Computed values

[r2SCAN0] stannite Cu₂ZnGeSe₄: volume per atom = 21.7 Å³/atom; vs experiment: volume 21.73 Å³/atom (diffraction)
[r2SCAN] Al1 Ir1 Sc1 (space group P-62m, no. 189): DOS at E_F = 0.63 per eV per atom
[HSE06 with spin-orbit coupling] BiInS2 (space group R-3m): E_g (HSE06+SOC) = 0.28 eV, topological energy gap from the HSE06 hybrid functional = 0.28 eV
[r2SCAN] Co9 Hf2 Zr1 (space group R-3m, no. 166), (0001) slab: E_surf = 2.38 J m⁻²